MgSc2Se4 (Imma)
functional: HSE06
calculated band-gap energy: 1.6 eV
measured: MgSc2Se4 (Fd-3m): optical gap = 2.3 eV (a weak edge, below a stronger one near 2.8 eV, at 295 K, from a Tauc plot of absorption, on a powder)

Mg2HfSbO6 (R3, #146)
functional: PBEsol
cell volume per atom: 12 A^3/atom

In3GaP4 (I-42m)
functional: r²SCAN+rVV10
cell volume per atom: 24 A^3/atom

ordered MoSe1.5S0.5 (P3m1, #156), holes
functional: r²SCAN + SOC
remark: The undoped crystal's own electrons and holes change the coefficient by 10 μV/K or more up to 10¹⁹ per cm³ at 900 K, and the second set's often at heavier doping and lower temperature too. Those values hang on the gap, and on giving electrons and holes the same relaxation time. r2SCAN usually makes a gap too narrow. HSE06 gives these bands a gap of 1.19 eV
peak thermoelectric power factor per relaxation time at 600 K for a thermopower magnitude of 100 μV/K or more: 10 ×10¹⁰ W/(m K² s)

RbSc2F7 (Cmmm, #65)
functional: PBEsol
lowest ω_opt(Γ) (< 0 if imaginary): 67.76 1/cm
direction-averaged optical dielectric constant: 2.489
long-wavelength index of refraction (isotropic average): 1.578

SnTe3O8 (Ia-3, #206)
functional: HSE06
formation enthalpy: -1.1 eV per atom
measured: formation enthalpy = -1613.7 kJ/mol (cubic, 296 K, Knudsen effusion mass spectrometry)

Sc6CoBi2 (P-62m)
functional: r2SCAN
average volume of scandium atoms by Bader partitioning: 14.4 Å3
average volume of cobalt atoms by Bader partitioning: 36.4 Å3
average volume of bismuth atoms by Bader partitioning: 41.3 Å3

ordered Ge1.25Si1.75C (Pm, #6)
functional: r2SCAN
distance from silicon to the closest atom in its first coordination shell: 1.899 angstrom
maximum first-shell bond length around silicon: 2.377 angstrom

HgInAlSe4 (I-4, #82)
functional: r²SCAN+rVV10 shifted to the HSE06 gap
calculated onset–gap separation (E_onset − E_gap): 0.04 eV
absorption threshold for vertical transitions at α = 10 μm⁻¹: 2.87 eV
absorption coefficient at 589 nm from direct transitions: 2.7 per μm
ideal solar cell efficiency for a 0.5 μm thick absorber with direct absorption only: 23.9 %

ordered Rb0.5Na0.5Br (R-3m, #166)
functional: r²SCAN0+SOC
calculated band-gap energy: 6.2 eV

Sr2ZnPdO5 (Cmc21), F on O's site, site 4a at 0 0.36 0.68, in equilibrium with the phases into which the crystal would decompose
functional: r²SCAN with HSE06 band edges
formation energy with the Fermi level at midgap: 0.67 eV

Hg2GeSe4 (I-4, #82)
functional: HSE06
calculated E_g^dir: 1.24 eV
measured: optical gap = 1.17 eV (at an unstated temperature, by diffuse reflectance)

ordered Mg0.5Zn0.5SnAs2 (I-4, #82), holes
functional: r²SCAN + SOC
remark: The undoped crystal's own electrons and holes change the coefficient by 10 μV/K or more up to 10¹⁹ per cm³ at 900 K, and the second set's often at heavier doping and lower temperature too. Those values hang on the gap, and on giving electrons and holes the same relaxation time. r2SCAN usually makes a gap too narrow. HSE06 gives these bands a gap of 0.93 eV
peak τ-scaled power factor σS²/τ at 300 K: 8.7 ×10¹⁰ W/(m K² s)
peak τ-scaled power factor σS²/τ at 600 K: 30 ×10¹⁰ W/(m K² s)
peak τ-scaled power factor σS²/τ at 900 K: 57 ×10¹⁰ W/(m K² s)

AlB7N4P4 (Cm, #8), sheet, 1 layer
functional: rVV10
remark: doubtful
cleaving energy: 0.5 J/m^2

zincblende mercuric selenide, holes
functional: HSE06 + SOC
peak thermoelectric power factor per relaxation time at 300 K for a thermopower magnitude of 100 μV/K or more: 5.2 ×10¹⁰ W/(m K² s)
peak thermoelectric power factor per relaxation time at 600 K for a thermopower magnitude of 100 μV/K or more: 21 ×10¹⁰ W/(m K² s)

Y2Al2Ge3 (C2/m, #12)
functional: r2SCAN
shortest Al–Ge distance: 2.53 angstrom
distance between nearest germanium atoms: 2.53 angstrom
shortest Y–Ge distance: 2.94 angstrom

Pd3Se2 (Cmcm, #63), S_Se center (8-fold site), 1 in 12
functional: HSE06
density of states N(E) averaged over approximately E_F ± 0.4 eV: 0.456 states/eV per atom

Sr3Al2Ge4 (C2/m, #12), electrons
functional: HSE06 + SOC
peak τ-scaled power factor σS²/τ at 300 K: 12 ×10¹⁰ W/(m K² s)
peak τ-scaled power factor σS²/τ at 600 K: 35 ×10¹⁰ W/(m K² s)
peak τ-scaled power factor σS²/τ at 900 K: 58 ×10¹⁰ W/(m K² s)

K9Sm3Si12O32F2 (P-1, #2)
functional: r2SCAN
K 3p orbital occupancy per atom: 6.0
centroid of the occupied K 3p PDOS (E_VBM = 0): -11.22 eV
Sm 5d orbital occupancy per atom: 1.2
centroid of the occupied Sm 5d PDOS (E_VBM = 0): -2.33 eV
Si 3p orbital occupancy per atom: 0.9
centroid of the occupied Si 3p PDOS (E_VBM = 0): -4.34 eV

YGe on AlN(10-10)
functional: r²SCAN with HSE06 band edges
remark: this method failed its lab check
Schottky barrier Φ_n: 2.29 eV
Schottky barrier Φ_p: 3.32 eV

GaPO4(10-10)/trigonal SiO2(10-10) junction, coincidence cell 3
functional: r²SCAN+rVV10
minimum atom–atom distance between film and substrate: 1.64 angstrom

RbBiZnS3 (P21/m, #11)
functional: r²SCAN + SOC
r²SCAN energy gap with spin-orbit interaction: 1.69 eV

Sc4AgGaAl2 (R-3m)
functional: r2SCAN
Sc 3d orbital occupancy per atom: 1.9
centroid of the occupied Sc 3d PDOS (E_F = 0): -1.80 eV
Ag 4d orbital occupancy per atom: 9.7
centroid of the occupied Ag 4d PDOS (E_F = 0): -5.27 eV
Ga 4s orbital occupancy per atom: 1.2
centroid of the occupied Ga 4s PDOS (E_F = 0): -6.73 eV

Li4Pm3TmTe8 (R-3m, #166)
functional: HSE06
remark: 4f levels left out
calculated band-gap energy: 1.4 eV